{"formula": "zincblende ZnSe", "sg": "F4̄3m, cubic", "case": "N–Li defect pair (NSe–LiZn)", "xc": "DFT-HSE06", "remark": "the host may rearrange around Li_Zn–N_Se(+1); shallow levels aren't counted", "max. stable charge state [e]": 1}
{"formula": "MgAl2O4 spinel", "sg": "Fd-3m", "xc": "MACE-MPA-0 (a learned potential that was trained on PBE), at its own relaxed structure and not DFT's", "cell volume per atom [Å³ per atom]": 9.7, "experiment": "volume 9.42 Å³/atom (diffraction)"}
{"formula": "alpha-MnMoO4-type CrVO₄", "sg": "C2/m, monoclinic", "xc": "r2SCAN+U", "maximum magnetic moment on an individual atom [Bohr magnetons]": 2.34, "magnetization [T]": 0.00, "lowest energy among non-FM spin configurations, referenced to FM [meV per magnetic atom]": -3, "experiment": "CrVO4 (Cmcm): ordered moment 2.1 μB (powder, for Cr, 4.2 K, low-resolution neutron diffraction)"}
{"formula": "Zr₄Pd₂N", "sg": "Fd3̄m, cubic", "xc": "DFT-r2SCAN", "crystal density [g/cc]": 8.08, "energy above the lowest-energy combination of other phases [meV/atom]": 0, "cohesion energy [eV/atom]": 6.12, "total DOS at the Fermi energy [per eV per atom]": 0.64}
{"formula": "Cd₂GeSe₄", "sg": "I4̄, tetragonal", "xc": "r2SCAN+rVV10", "conduction-band effective mass [m_0]": 0.16}
{"formula": "AlC", "sg": "R3̄m, rhombohedral", "xc": "r2SCAN+rVV10", "crystal density [g/cc]": 2.81, "energy above the lowest-energy combination of other phases [meV/atom]": 112, "cohesion energy [eV/atom]": 5.81}
{"formula": "TiNb5W2Al4", "sg": "I4mm", "case": "+1.2% shear strain between [110] and [001]", "xc": "mTASK", "N(E) within ~0.4 eV of EF [states/eV per atom]": 0.612}
{"formula": "C₄H₈N₂O₄", "sg": "C2/m, monoclinic", "xc": "DD-RSH-CAM", "computed band-gap energy [eV]": 7.12}
{"formula": "Ba2SbO2SBr", "sg": "P21/m", "xc": "r2SCAN+rVV10", "effective mass of holes at an angle of 20° to [101̄] [m_0]": 1.9, "hole mass along the b-axis [m_0]": 2.5, "effective mass of holes at an angle of 19° to [101] [m_0]": 3.6}
{"formula": "CaLa₂TiO₆", "sg": "P2₁/c, monoclinic", "xc": "DFT-r2SCAN", "E above hull [meV/atom]": 6, "cohesion energy [eV/atom]": 6.75, "crystal density [g/cc]": 5.65}
{"formula": "CsCuSe", "sg": "Cmcm, orthorhombic", "case": "(100) surface plane, 8.2 Å slab", "xc": "PET-MAD-S 1.6 (machine-learned potential)", "surface energy σ [J m⁻²]": 0.34}
{"formula": "BiNpN", "sg": "P4/nmm, tetragonal", "xc": "DFT-r2SCAN", "on-site magnetic moment m_Np [Bohr magnetons]": 2.83, "on-site magnetic moment m_N [Bohr magnetons]": -0.21}